Y3Rh8Bi in R3m; r2SCAN; real part of the dielectric function at 633 nm -9.5; imaginary part of the relative permittivity at 633 nm 24
MoCoB in Pnma, No. 62; r2SCAN; ρλ product along the least favorable axis 44.2 ×10⁻¹⁶ Ω m²
TaRuAs in F-43m; LDA (remark: doubtful); conduction-band effective mass 0.29 m_e
Na2Si3O7 in C2/c; r2SCAN; ΔH_f -2.74 eV atom⁻¹
Fe2Mo3O8 in Cmc2_1, No. 36; r2SCAN+U; splitting between the top valence band and the next same-spin band 0.00 eV
ZnGeAsP in I2_12_12_1, No. 24, gap: HSE06, wavelength: 589, thickness: 500; r2SCAN with independent particles and HSE06's gap; spread in the absorption edge across light polarizations 0.09 eV; optical absorption coefficient α at 589 nm 2.47 per μm; maximum theoretical power conversion efficiency (PCE) of a solar absorber layer 500 nm thick 21.8 %; electronic contribution to the relative permittivity at the independent-particle level 10.65
Ti2MoGa3 in Cmmm, No. 65; r2SCAN; logarithmic derivative of the magnetic moment with respect to volume 3.86; bulk modulus −V(∂P/∂V) 145 GPa
WNiP2 in P6_3/mmc, No. 194, V_P× defect, P-rich growth conditions; r2SCAN; defect formation enthalpy ΔH_f 2.15 eV
BaMg2AgSi in I4mm, No. 107; r2SCAN; Mg quadrupolar coupling constant C_Q (absolute value) 4.39 MHz; maximum magnesium nuclear quadrupole resonance (NQR) frequency 1.21 MHz; V_zz(Ag) -9.89 ×10²¹ V/m²; electric field gradient asymmetry η at the silver nucleus 0.00; V_zz(Si) 2.35 ×10²¹ V/m²; electric field gradient asymmetry η at the silicon nucleus 0.00
RbGeCl3 in P21/m; r2SCAN+rVV10; effective mass of electrons at an angle of 12° to the normal of the (100) plane 1.2 m_e; electron effective mass along b 2.2 m_e; electron effective mass along a direction 12° from [001] 2.9 m_e
C8H8Br4 in P2_1/c, No. 14; HSE06+D3; unit-cell parameter a 6.658 Å; b-axis lattice constant 12.64 Å; unit cell dimension c 8.476 Å; ρ 2.539 g/cm³; average distance from each atom to its closest neighbor 1.298 Å; conventional-cell β 129.0 deg [experimental value: a = 6.603 Å (173 K, X-ray diffraction, on the paper's own axes)]
Ba2CuGeSi2 in Fmmm, No. 69; r2SCAN; bulk modulus K 56 GPa
MgVO3 in Cmcm, No. 63; r2SCAN-L; maximum site-projected spin moment 0.988 μ_B
Ag2TeO3 in P2_1/c, No. 14; r2SCAN; distance to the convex hull 32 meV atom⁻¹; cohesive energy per atom 3.39 eV atom⁻¹; ρ 7.09 g/cm³; DFT+SOC formation energy -0.627 eV atom⁻¹
CsCl-type HoRh; revTPSS; ΔH_f -0.83 eV atom⁻¹ [experimental value: formation enthalpy = -174 kJ/mol (298 K, high temperature calorimetry)]
PF3 in Ama2, No. 40, at p = 4 GPa; HSE06+D3; unit-cell parameter a 7.296 Å; b-axis lattice constant 7.754 Å; unit cell dimension c 3.926 Å; ρ 2.631 g/cm³; average distance from each atom to its closest neighbor 1.576 Å; minimum first-shell distance around P 1.574 Å
alpha-TeO2, Cu_i defect; r2SCAN with HSE06 band edges; ZPL (e⁻ capture at q = +2) 2.68 eV; d_FC (electron capture, initial charge state +2) 0.87 eV; mean phonon energy ħω for electron capture at q = +2 51 meV; classical barrier height E_b for radiationless electron capture at defect charge +2 0.93 eV; luminescence peak if a centre of charge +2 captures an electron radiatively 1.80 eV; spectral width of the emission at T = 300 K (e⁻ capture, initial q = +2) 0.57 eV
Pd3Se2 in Cmcm, No. 63; r2SCAN+SOC; calculated energy band gap 0.00 eV
Rb2PbMnI6 in R-3, No. 148; r2SCAN+U+rVV10; ΔH_f -1.13 eV atom⁻¹
Mn2SnS4 in Cmmm, No. 65; r2SCAN; atomic volume 20.1 A^3/atom
La3AgO6 in P2/m, No. 10, Mg_La defect, Wyckoff position 2n (0.39, 0.5, 0.23); HSE06; double donor level (2+/1+) above E_v 0.93 eV; double donor level (2+/1+) below E_c 1.53 eV; transition level (1+/1−) above E_v 1.20 eV; transition level (1+/1−) below E_c 1.27 eV
Sr7Ca in Fm-3m, No. 225; r2SCAN; bulk modulus −V(∂P/∂V) 12.6 GPa
HfCrAs2 in P-3m1, No. 164; r2SCAN; real part of the dielectric function at 633 nm 1.5; imaginary part of the relative permittivity at 633 nm 12
CrAmOS2 in C2/m, No. 12; r2SCAN; ΔH_f -2.01 eV atom⁻¹